* monoclinic Au2Cu (#12): r²SCAN states at the Fermi level per eV per atom of its element (Cu 3d) 0.096, states at the Fermi level per eV per atom of its element (Au 5d) 0.081
* orthorhombic Ga3SnSr4 (#25): r²SCAN net spin moment (with spin-orbit coupling) 0.52 μB per formula unit
* monoclinic GaLa2Ni2 (#15): r²SCAN absorption of a small sphere in water (400 to 700 nm) 14 μm²/μm³, absorption of a small sphere in water (700 to 1350 nm) 4.4 μm²/μm³
* Cr4AlB4 (Immm), no spin: r²SCAN density 5.83 g/cm³, cohesive energy 5.12 eV/atom, states at Fermi level 0.327 per eV per atom
* trigonal MgO8Zn7 (#156), temperature: 300 K: r²SCAN median free path (heat carriers) 150 nm, median speed (heat carriers) 2.7 km/s, median lifetime (heat carriers) 47 ps
* orthorhombic CaMnO3 (#63): r2SCAN+U shifted to the HSE06 gap refractive index at 589 nm (along a) 2.56, refractive index at 589 nm (along b) 2.34, refractive index at 589 nm (along c) 2.62
* monoclinic C6H2N6O2 (#14): r2SCAN+rVV10 elastic constant (C44) 19.3 GPa, elastic constant (C55) 10.4 GPa, elastic constant (C66) 32.4 GPa, elastic constant (C15) 9.2 GPa, elastic constant (C25) -1.8 GPa, elastic constant (C35) 4.9 GPa
* monoclinic CsNbO3 (#14): r²SCAN volume 19 Å³ per atom [experiment: volume = 18.67 Å³/atom (diffraction)]